DFT results

Compound  Symmetry  Case  Method  Result  measured
La5AgS8  I-4  electrons  HSE06 + spin-orbit coupling  highest power factor over relaxation time (300 K) 3.5 ×10¹⁰ W/(m K² s); highest power factor over relaxation time (600 K) 10 ×10¹⁰ W/(m K² s); highest power factor over relaxation time (900 K) 20 ×10¹⁰ W/(m K² s)  -
Bi<sub>2</sub>ClLaO<sub>4</sub>  No. 123  -  HSE06  theoretical least direct gap 2.70 eV  Bi2ClLaO4 (P21/c): band gap 2.79 eV (powder, optical absorption edge)
antimony tritelluride  No. 164  121Sb Mössbauer parameters  r2SCAN+rVV10  isomer shift against InSb (Sb) -6.15 mm/s  -
Mg2Si  Fm-3m  -  revTPSS  longitudinal speed of sound 7.70 km/s; transverse speed of sound 4.83 km/s; Debye temperature 572 K  Debye temperature 450 K
ThNi<sub>2</sub>(0001)/ferroelectric orthorhombic HfO<sub>2</sub>(100) stack  -  -  r2SCAN+rVV10  shortest distance across 2.24 Å; interface dipole -0.88 eV  -
Co<sub>4</sub>IrNi<sub>15</sub>  No. 123  -  r²SCAN  mean Bader basin volume (Co) 10.4 Å³; mean Bader basin volume (Ni) 10.6 Å³; mean Bader basin volume (Ir) 16.0 Å³  -
C14H18Br4GeN2  Cmce  -  r2SCAN+rVV10  electrons per atom (filled shells, N 2p) 3.3; band centre from the valence band top (filled shells, N 2p) -5.20 eV; electrons per atom (filled shells, H 1s) 0.7; band centre from the valence band top (filled shells, H 1s) -5.21 eV; electrons per atom (filled shells, Ge 4s) 1.2; band centre from the valence band top (filled shells, Ge 4s) -9.15 eV  -
AuLaPdY  No. 216  constrained to the LaYIrPd lattice  r²SCAN  theoretical band gap 0.00 eV  -
K2PbHfTe4  P2/m  at 1.5 GPa  PET-OMAD-S (machine-learned potential)  lowest optical phonon at the zone centre (negative if imaginary) 33.79 cm⁻¹  -
Si<sub>7</sub>Sn  No. 146  (0001) biaxial strain, ε = +1.5%  HSE06  energy relative to the unstrained cell 4.539 meV/atom; mean in-plane stress, positive in tension 2.407 GPa  -
As<sub>4</sub>HgMgSi<sub>2</sub>  No. 82  conduction-band electrons  r2SCAN + spin-orbit coupling  Seebeck coefficient at 900 K (doping 1e+18 per cm³) -475 μV/K; Seebeck coefficient at 900 K (doping 1e+19 per cm³) -292 μV/K; Seebeck coefficient at 900 K (doping 1e+20 per cm³) -150 μV/K  -
CrF<sub>4</sub>Mn  No. 14  -  r2SCAN+U  energy above hull 15 meV/atom; density 3.88 g/cm³  -